DFT results

DD-RSH-CAM predicts that 2H-Se$_{2}$W (P6$_{3}$/mmc) (at 1 GPa) has a calculated energy gap of 1.4 eV. When Se2W (2H, P63/mmc) at ambient pressure is measured, the band gap is 1.3 eV (time-resolved ARPES).
r²SCAN+rVV10 predicts that K2PtCl6-type Cl$_{6}$Cs$_{2}$Tc (remark: without LO-TO splitting) has a highest-frequency Γ mode without LO–TO splitting of 327 1/cm.
HSE gives rhombohedral BN (at 4 GPa) a calculated energy gap of 5.2 eV. In experiments on BN (3-layer polytype, R3m) at ambient pressure, the optical gap is 5.95 eV (8 K, micro-photoluminescence).
LDA gives In$_{2}$SbSe (P4/mmm) an average DOS within approximately ±0.2 eV of the Fermi level of 0.320 states/eV per atom and a Fermi-surface average of v$_{F}$ of 9.968 10⁵ m/s.
r²SCAN predicts that a neutral O vacancy in Ca$_{9}$In$_{3}$O$_{2}$ (C2/m) (O-rich) has an energy of formation of 6.9 eV.
r²SCAN predicts that CTeY$_{2}$ (P6$_{3}$/mmc) has a total solar absorptance of an opaque surface of 65 %, a luminous transmittance of a 10 nm thick film of 36 %, a hyperbolic bandwidth of 0.00 eV and an avg. Im ε$_{inter}$ for λ from 800 to 2500 nm of 4.7.
r²SCAN+rVV10 gives Se$_{3}$Zr (Cmcm) a dE_g/dP of -138 meV/GPa, a calculated band-gap deformation potential dE_g/d ln V of 4.51 eV and a B of 32.7 GPa.
r²SCAN gives AuCuLu$_{10}$ (I4/mmm) (+2.4% uniaxial strain along [001]) a wavenumber of the lowest-lying optical phonon at the Brillouin zone centre (negative if imaginary) of 36.35 1/cm.
r²SCAN predicts that Cu$_{2}$HfZn$_{3}$ (P6/mmm) has a V$_{zz}$ at the Hf nucleus of 13.6 ×10²¹ V/m², an EFG asymmetry (Hf) of 0.00, a magnitude of the Hf quadrupole coupling constant of 1110 MHz, a highest ν$_{NQR}$(Hf) of 238 MHz, a V$_{zz}$ at the Cu nucleus of -2.89 ×10²¹ V/m² and an EFG asymmetry (Cu) of 0.00.
r²SCAN gives AgCuZnSiS4 (I-4) a wavenumber of the lowest-lying optical phonon at the Brillouin zone centre (negative if imaginary) of 61.61 1/cm.
r²SCAN+U shifted to the HSE06 gap predicts that BiMnO4 (P2/c) has a long-wavelength index of refraction of 2.80, a high-frequency relative permittivity of 7.82, a RI at 589 nm of 2.98, a birefringence in the long-wavelength limit of 0.243, a refractive-index anisotropy at 589 nm of 0.499 and a direct absorption onset at α = 1 μm⁻¹ of 1.33 eV.
r²SCAN+rVV10 with HSE06 band edges gives Se on the Ge site in beta-GeSe$_{2}$ (site 4e at 0.16 0.5 0.3, in the growth that favours it most) (remark: further charges may be stable) a defect formation energy of the +2 charge state for E$_{F}$ at the valence band edge of 0.39 eV, a defect formation energy of the +1 charge state for E$_{F}$ at the valence band edge of 0.95 eV, a defect formation energy of the 0 charge state for E$_{F}$ at the valence band edge of 1.36 eV, a defect formation energy of the -1 charge state for E$_{F}$ at the valence band edge of 3.20 eV and a defect formation energy of the -2 charge state for E$_{F}$ at the valence band edge of 4.93 eV.
r²SCAN gives the (001) surface of Mo2Cr3C2 (C2/m) (ending in Mo over C) an E$_{vac}$ − E$_{F}$ of 3.6 eV.
r²SCAN predicts that C$_{3}$HfNbTa (I4mm) has a bulk resistivity at room temperature of 27 micro-ohm cm.
r²SCAN with HSE06 band edges predicts that a Si dopant on an Al site in Al$_{2}$B$_{2}$BaO$_{7}$ (R32) (in the growth that favours it most) has a formation energy (E$_{F}$ = E$_{g}$/2) of -0.12 eV.
r²SCAN gives TiSi(001)/Si(111) interface with Pt substituted for Ti (0.49×10¹⁴ per cm²) (remark: another sort of site lies lower; the contact is strongly strained; an idealized interface; this method failed its lab check) an E(solute at interface) − E(solute in bulk TiSi) of -0.59 eV.
HSE predicts that CdK$_{2}$SiTe$_{4}$ (Fmm2) (+2.25% biaxial strain in the (010) plane, other dimensions held) has a calculated energy gap of 1.4 eV.
r²SCAN gives Ag$_{2}$In$_{2}$La (I4/mmm) a ratio of absorption cross-section to particle volume for a small sphere suspended in water at wavelengths of 400 to 700 nm of 19 μm²/μm³ and a ratio of absorption cross-section to particle volume for a small sphere suspended in water at wavelengths of 700 to 1350 nm of 6.1 μm²/μm³.
r²SCAN+rVV10 gives MoP$_{2}$(010) (Cmc2$_{1}$) on a KYS$_{2}$(0001) (R$\bar{3}$m) substrate (remark: this method failed a lab check: work of separation) a separation work of 0.31 J m⁻².
RS-DDH predicts that ordered Ge$_{0.5}$Si$_{2.5}$N$_{4}$ (F$\bar{4}$3m) (+1.6% uniaxial strain along [111]) has a calculated energy gap of 5.0 eV.
r²SCAN+rVV10 predicts that Ag$_{2}$BaS$_{3}$SnTe (P1) has a vibrational free energy at 50 K of 24 meV atom⁻¹, a vibrational free energy at 100 K of 16 meV atom⁻¹, a vibrational free energy at 200 K of -13 meV atom⁻¹, a vibrational free energy at 298 K of -52 meV atom⁻¹, a vibrational free energy at 600 K of -217 meV atom⁻¹ and a vibrational free energy at 1000 K of -494 meV atom⁻¹.
HSE predicts that Sn substituting for Nb in TiTa4NbC6 (Pmm2) (1 in 4) has a ΔE$_{sub}$ of 5.9 eV.
r²SCAN predicts that La2Mn2O3Se2 (I4/mmm) (at 300 K) has a lattice thermal conductivity of 2.6 W m⁻¹ K⁻¹, an isotopically pure κ$_{ph}$ of 2.6 W m⁻¹ K⁻¹, a κ$_{ph}$ with boundary scattering for 100 nm grains of 2.2 W m⁻¹ K⁻¹, a lattice component of thermal diffusivity of 1.2 mm²/s, a C$_{V}$ of 2.07 MJ/(m³ K) and a heat-capacity-weighted mean anharmonic linewidth relative to frequency (%) of 5.4.
r²SCAN gives Ag3TeF8 (C222) a density of states at the Fermi level with spin-orbit coupling of 0.44 per eV per atom.
r²SCAN+rVV10 gives Cs2TiTe3 (Cmcm) an electron effective mass m$_{e}$* along the c direction of 0.26 m₀, an electron effective mass m$_{e}$* along the a direction of 27 m₀ and an electron effective mass along the b axis of 40 m₀.
r²SCAN+rVV10 predicts that Cs$_{2}$In$_{5}$Pd$_{3}$Rb (P$\bar{6}$m2) has a formation energy from the elements of -0.3 eV per atom.
r²SCAN shifted to the HSE06 gap gives AlS$_{4}$Se$_{4}$Ti$_{4}$ (F$\bar{4}$3m) a long-wavelength index of refraction of 3.23, a high-frequency relative permittivity of 10.4, a RI at 589 nm of 3.01, a direct absorption onset at α = 1 μm⁻¹ of 1.32 eV, a calculated energy difference ΔE (absorption onset minus band gap) of 0.24 eV and a direct absorption onset at α = 10 μm⁻¹ of 1.41 eV.
HSE gives the Ca$_{2}$CuF$_{8}$ (110) surface (C2/m) (top layer F, then Ca, from the bulk band edges) (remark: The electron affinity lies outside the usual range, so it may be wrong) a surface ionisation energy of 8.8 eV.
DD-RSH-CAM gives a Mo dopant on a vanadium site in AlO$_{9}$V$_{3}$ (C2/c) (site 8f at 0.12 0.1 0.18) (remark: further charges may be stable) an ε(+1/0) − E$_{v}$ of 3.63 eV and an E$_{c}$ − ε(+1/0) of 2.13 eV.
r²SCAN predicts that MgRh$_{4}$SnZn$_{2}$ (P4/mmm) has a reflectance at a wavelength of 450 nm of 52 %, a reflectance at a wavelength of 550 nm of 53 %, a reflectance at a wavelength of 633 nm of 51 % and a reflectance at a wavelength of 650 nm of 52 %.
r²SCAN predicts that IrRhScSn (I$\bar{4}$m2) has a V$_{zz}$ at the Sc nucleus of -0.87 ×10²¹ V/m², an EFG asymmetry (Sc) of 0.00, a magnitude of the Sc quadrupole coupling constant of 4.65 MHz, a highest ν$_{NQR}$(Sc) of 0.996 MHz and an EFG asymmetry (Rh) of 0.00.
r²SCAN predicts that antifluorite Li$_{2}$Te (at 300 K) has a frequency at 50% cumulative lattice thermal conductivity of 56 1/cm and a frequency at 90% cumulative lattice thermal conductivity of 89 1/cm.